compound & space group & system & expt. & theory & remark & result \\
\hline
Co3Al2B2 & Cmmm & (110) surface, ending in half a plane of Co over Co and B & - & r2SCAN & - & change in distance of the outermost Co atoms from the slab midplane on relaxation -0.04 angstrom \\
melt-quenched amorphous hafnium titanium zirconium yttrium oxide (Hf$_{0.31}$Ti$_{0.27}$Zr$_{0.27}$Y$_{0.15}$O$_{1.925}$) & - & - & - & r2SCAN+rVV10 & a learned potential made the glass; this method failed its lab check; its conductivities tend to be low & harmonic Allen-Feldman heat conductivity at 300 K 0.950 W/m·K; thermal diffusivity at 300 K 0.370 mm²/s \\
AgZn$_{3}$InS$_{5}$ & P1, triclinic & n-type carriers & - & HSE06 + SOC & - & thermoelectric power (TEP) at 600 K with doping of 1e+18 per cubic centimetre -380 μV K⁻¹; thermoelectric power (TEP) at 600 K with doping of 1e+19 per cubic centimetre -193 μV K⁻¹; thermoelectric power (TEP) at 600 K with doping of 1e+20 per cubic centimetre -61 μV K⁻¹ \\
MgAlGaSnAs$_{4}$ & I$\bar{4}$, tetragonal & - & - & PET-MAD-S 1.6 (machine-learned potential) & - & bulk modulus K 59 GPa \\
Sb$_{2}$TeSe$_{2}$ & Pnma, orthorhombic & - & - & r2SCAN+rVV10 & - & density ρ 5.97 g/cm^3; formation energy ΔE$_{cp}$ relative to the most competing phases 25 meV per atom; cohesive energy per atom 2.90 eV/atom \\
Zr$_{3}$Pd$_{2}$Al & P4/mmm, tetragonal & - & - & r2SCAN & - & bare intraband plasma frequency ħω_p 4.54 eV; smallest eigenvalue of the unscreened plasma frequency tensor 4.45 eV; ħω of the lowest plasmon 13.12 eV; plasmonic quality factor −ε$_{1}$/ε$_{2}$ at 633 nm 0.26; α$_{s}$ (opaque sample) 39 %; light transmittance τ$_{v}$ of a 10 nm layer 28 % \\
ordered Hf$_{1.5}$Zr$_{0.5}$Cu & P4mm, tetragonal & - & - & r2SCAN & - & reflectance (λ = 450 nm) 57 %; reflectance (λ = 550 nm) 52 %; reflectance (λ = 633 nm) 53 %; reflectance (λ = 650 nm) 54 % \\
C$_{18}$H$_{13}$Br & P$\bar{1}$, triclinic & - & - & r2SCAN+rVV10 & - & average partial charge on carbon by Bader partitioning -0.04 e; average partial charge on hydrogen by Bader partitioning 0.06 e; average partial charge on bromine by Bader partitioning -0.10 e \\
Ti$_{2}$Ta$_{4}$C$_{3}$As$_{3}$ & C2/c, monoclinic & - & - & r2SCAN & - & number of electrons in occupied 3d states per Ti atom 2.9; centroid of the occupied Ti 3d PDOS (E$_{F}$ = 0) -3.02 eV; number of electrons in occupied 5d states per Ta atom 3.9; number of electrons in occupied 2p states per C atom 3.3; centroid of the occupied C 2p PDOS (E$_{F}$ = 0) -4.69 eV; number of electrons in occupied 4s states per As atom 1.5 \\
VNi$_{2}$Rh & Pmmn, orthorhombic & - & - & r2SCAN & - & formation energy -0.28 eV/atom \\
BeP$_{2}$O$_{6}$ & P2$_{1}$/c, monoclinic & at 300 K & - & r2SCAN & - & κ$_{L}$ along a in a single 100 nm grain 2.6 W/m·K; phonon thermal conductivity in the b direction inside one 100 nm grain 2.9 W/m·K; lattice thermal conductivity along the c axis within a single 100 nm grain 4.3 W/m·K \\
EuMoF6 & R-3 & - & - & HSE06 & - & size of the largest magnetic moment inside any europium atomic sphere 5.96 Bohr magnetons; size of the largest magnetic moment inside any molybdenum atomic sphere 1.67 Bohr magnetons \\
Fe3Co3Rh2 & P4/mmm & (104) surface & - & r2SCAN & - & work function Φ 4.80 eV \\
S & P-1 & at 0.5 GPa & - & PBEsol+D3 & - & harmonic mean of the directional hole effective masses 2.441 m₀ \\
Bi(0001)/C-ended WC(0001) interface & - & - & - & r2SCAN+rVV10 & - & separation work 1.64 J/m^2; wetting angle 0 °; equilibrium interfacial distance d$_{0}$ 1.76 angstrom \\
LiTi$_{2}$O$_{4}$ spinel & - & - & - & r2SCAN & - & computed electronic band gap 0.00 eV \\
RhAsSe & P2$_{1}$3, cubic & - & RhAsSe (pyrite type, Pa-3): density 8.16 g/cm³ (298 K, X-ray density) & r2SCAN & - & density ρ 8.02 g/cm^3; formation energy ΔE$_{cp}$ relative to the most competing phases 10 meV per atom; cohesive energy per atom 4.28 eV/atom \\
VRh2Pt3 & Fddd & - & - & r2SCAN & - & V 3d PDOS at E$_{F}$ (states/eV/V atom) 1.25; Rh 4d PDOS at E$_{F}$ (states/eV/Rh atom) 1.13; Pt 5d PDOS at E$_{F}$ (states/eV/Pt atom) 0.78 \\
SrZnSbF & P4/nmm & at 300 K & - & r2SCAN & These force constants put the top of the spectrum at 290 cm⁻¹, where frozen waves give 316, so the fit is doubtful & lattice heat conductivity 2.5 W/m·K; k$_{L}$ (no isotope scattering) 2.5 W/m·K; phonon thermal conductivity κ$_{ph}$ in grains of size 100 nm 1.9 W/m·K; thermal diffusivity of the lattice 1.4 mm²/s; C$_{V}$ per unit volume 1.81 MJ/(m³ K); heat-capacity-weighted relative anharmonic linewidth (% of phonon frequency) 3.1 \\
Ag$_{5}$Sn & C2, monoclinic & -3% biaxial strain in the (100) plane & - & r2SCAN & doubtful & energy difference ΔE with respect to the unstrained lattice 11.72 meV per atom \\
NdNi12B6 & Cmc21 & - & - & r2SCAN & - & NN Ni–B separation 1.98 angstrom; NN Nd–B separation 3.02 angstrom \\
Bi$_{3}$NF$_{6}$ & Pbcm, orthorhombic & - & - & r2SCAN & - & NN Bi–F separation 2.23 angstrom; NN Bi–N separation 2.24 angstrom \\
Cs$_{2}$IrTe$_{3}$O$_{12}$ & C2/m, monoclinic & - & - & r2SCAN & - & asymptotic Curie temperature -25 K \\
Li$_{3}$PO$_{4}$ & Pnma, orthorhombic & - & - & r2SCAN & - & m*$_{h}$,b 5.2 m₀; c-axis hole effective mass 6.6 m₀; effective mass of holes in the a direction 13 m₀ \\
C22H23ClN2O3 & P1 & - & - & r2SCAN+rVV10 & - & m*$_{DOS}$ (electrons) 11 m₀; effective conduction band density of states (300 K) 9.1e+20 cm⁻³; energy separation to the next conduction band 0.40 eV; effective mass (holes) 34 m₀; hole DOS effective mass 12 m₀; effective density of states at the valence band edge at 300 K 1.1e+21 cm⁻³ \\
CsCrTeO6 & P312 & - & - & r2SCAN & - & m*$_{DOS}$ (electrons) 20 m₀; effective conduction band density of states (300 K) 2.2e+21 cm⁻³; CB1–CB2 separation within the CBM spin channel 0.06 eV; effective mass (holes) 10 m₀; hole DOS effective mass 10 m₀; effective density of states at the valence band edge at 300 K 8.1e+20 cm⁻³ \\
LaHBr$_{2}$ & P6$_{3}$/mmc, hexagonal & freestanding sheet, 3 layers & - & HSE06+D3 & - & cleaving energy 0.17 J/m^2 \\
Ca$_{3}$Th$_{2}$HfAs$_{6}$ & C2/m, monoclinic & - & - & r2SCAN+rVV10 & - & distance to the convex hull 28 meV per atom; cohesive energy per atom 5.19 eV/atom; density ρ 6.53 g/cm^3; formation energy E$_{f}$ calculated with spin–orbit coupling (SOC) -1.492 eV/atom \\
Sr$_{2}$CuGeSi$_{2}$ & Fmmm, orthorhombic & - & - & r2SCAN & - & V$_{zz}$ at the Cu nucleus 5.51 ×10²¹ V/m²; electric field gradient asymmetry η at the copper nucleus 0.27; magnitude of C$_{Q}$(Cu) 29.3 MHz; highest Cu NQR frequency 14.8 MHz; V$_{zz}$ at the Ge nucleus 6.12 ×10²¹ V/m²; electric field gradient asymmetry η at the germanium nucleus 0.17 \\
CrFeAs & F-43m & - & CrFeAs (P-62m): plasma energy 1.46 eV (in the basal plane, 6 K, reflectance) & r2SCAN & - & plasma energy ħω_p 3.78 eV; √⟨v_F²⟩ 4.37 ×10⁵ m/s; ρλ 15.5 ×10⁻¹⁶ Ω m²; transport spin polarization 96 % \\
RbYS$_{4}$ & P4/nbm, tetragonal & - & - & r2SCAN & - & G 26.2 GPa; elastic modulus 65.8 GPa; transverse contraction ratio 0.26; density ρ 3.44 g/cm^3; hydrostatic bulk modulus 43.5 GPa; universal anisotropy index A^U 1.6 \\
film of cubic CaO(100) on cubic Mg$_{2}$Sn(111) & - & - & - & r2SCAN+rVV10 & - & ideal work of separation (W$_{sep}$) 0.800 J/m^2; minimum interfacial distance 2.02 angstrom; dipole potential step across the interface -1.74 eV \\